{"compound": "LiGaCr4Se8", "space_group": "F-43m", "method": "r2SCAN meta-GGA", "volume [Å³/atom]": 21.1}
{"compound": "La2Pd4Ge3As", "space_group": "P4mm", "method": "r2SCAN meta-GGA", "volume [Å³/atom]": 19.5}
{"compound": "YNi2Cu10", "space_group": "Fmmm", "method": "r2SCAN meta-GGA", "volume [Å³/atom]": 12.7}
{"compound": "BaCuSe2", "space_group": "P4/nmm", "method": "r2SCAN+rVV10", "volume [Å³/atom]": 25.1}
{"compound": "InGaS2", "space_group": "R3m", "system": "-3% biaxial strain in the (0001) plane", "method": "r2SCAN+D3(BJ)", "volume [Å³/atom]": 22.8}
{"compound": "MgTiIrGa", "space_group": "F-43m", "system": "-1% uniaxial strain along [111]", "method": "r2SCAN meta-GGA", "volume [Å³/atom]": 14.8}
{"compound": "Sr2NiTaO6", "space_group": "Fm-3m", "system": "no spin", "method": "GGA-PBEsol", "volume [Å³/atom]": 11.8}
{"compound": "Ag2TaSbO6", "space_group": "Pbca", "method": "r2SCAN+rVV10", "volume [Å³/atom]": 12.7}
{"compound": "YRu2P2", "space_group": "I4/mmm", "method": "r2SCAN meta-GGA", "volume [Å³/atom]": 15.6}
{"compound": "Rb2ZrClI4Br", "space_group": "I4mm", "method": "mBEEF", "volume [Å³/atom]": 42.2}
{"compound": "Ti2V3Tc4", "space_group": "P-3m1", "method": "r2SCAN meta-GGA", "volume [Å³/atom]": 14.1}
{"compound": "HfAlC2", "space_group": "P4/mmm", "system": "+1.2% uniaxial strain along [001]", "method": "MS0", "volume [Å³/atom]": 11.4}
{"compound": "Co10AlB3", "space_group": "Fm-3m", "method": "r2SCAN meta-GGA", "volume [Å³/atom]": 9.9}
{"compound": "HgMg2ZnTe4", "space_group": "Pmm2", "method": "HSE06 hybrid DFT", "volume [Å³/atom]": 32.8}
{"compound": "Sc2Hf4In3N3", "space_group": "C2/c", "method": "r2SCAN meta-GGA", "volume [Å³/atom]": 16.9}
{"compound": "anti-Ruddlesden-Popper Ca4Sb2O", "method": "r2SCAN meta-GGA", "volume [Å³/atom]": 25.5, "experiment": "volume = 25.53 Å³/atom (diffraction)"}
{"compound": "Zr4IrAu", "space_group": "F-43m", "method": "r2SCAN meta-GGA", "volume [Å³/atom]": 20.9}
{"compound": "BaAu2S2", "space_group": "I4_1/amd", "method": "r2SCAN+rVV10", "volume [Å³/atom]": 26.3, "experiment": "volume = 26.10 Å³/atom (293 K, diffraction)"}
{"compound": "MgPtIn", "space_group": "P-62m", "method": "r2SCAN meta-GGA", "volume [Å³/atom]": 18.7}
{"compound": "Mo3CrRh4", "space_group": "I4/mmm", "method": "r2SCAN meta-GGA", "volume [Å³/atom]": 14.2}
{"compound": "Mg5Zr4", "space_group": "I4/mmm", "system": "-1% biaxial strain in the (110) plane", "method": "GGA-PBEsol", "volume [Å³/atom]": 22.0}
{"compound": "Sr3As4", "space_group": "Fdd2", "method": "r2SCAN meta-GGA", "volume [Å³/atom]": 28.8, "experiment": "volume = 28.30 Å³/atom (diffraction)"}
{"compound": "C10H10Br4N2Zn", "space_group": "P2_1/c", "method": "r2SCAN+D3(BJ)", "volume [Å³/atom]": 13.5}
{"compound": "Ca2SiAs4S10", "space_group": "P-1", "system": "no spin", "method": "r2SCAN meta-GGA", "volume [Å³/atom]": 25.4}
{"compound": "TaNbMo2", "space_group": "Pmmm", "system": "-1% biaxial strain in the (010) plane", "method": "SOGGA", "volume [Å³/atom]": 16.0}
{"compound": "MoZrNbN2", "space_group": "R3m", "method": "PET-OMat-S (machine-learned potential)", "volume [Å³/atom]": 12.8}
{"compound": "CsK4Hg3F12", "space_group": "Im-3", "method": "r2SCAN meta-GGA", "volume [Å³/atom]": 19.8}
{"compound": "CdIn2PbAs4", "space_group": "I-42m", "method": "HISS+SOC", "volume [Å³/atom]": 28.4}
{"compound": "MgYRh2Ge2", "space_group": "P-3m1", "method": "r2SCAN meta-GGA", "volume [Å³/atom]": 17.4}
{"compound": "GaAlNAs", "space_group": "Cc", "method": "PET-OMat-S (machine-learned potential)", "volume [Å³/atom]": 16.3}
{"compound": "gadolinium aluminate", "space_group": "Imma", "method": "r2SCAN meta-GGA", "volume [Å³/atom]": 10.3, "experiment": "GdAlO3 (Pnma): volume = 10.38 Å³/atom (295 K, diffraction)"}
{"compound": "CdI2-type MgI2", "space_group": "P-3m1", "method": "r2SCAN+rVV10", "volume [Å³/atom]": 34.4, "experiment": "volume = 34.18 Å³/atom (150 K, diffraction)"}